Task: estimate the a calculation of Ce³⁺'s light (r²SCAN+U ΔSCF and a learned potential's force constants) result for Gd(OH)2Cl (P21/m).
Answer: width of each of the two Ce³⁺ emission bands at 300 K 302 meV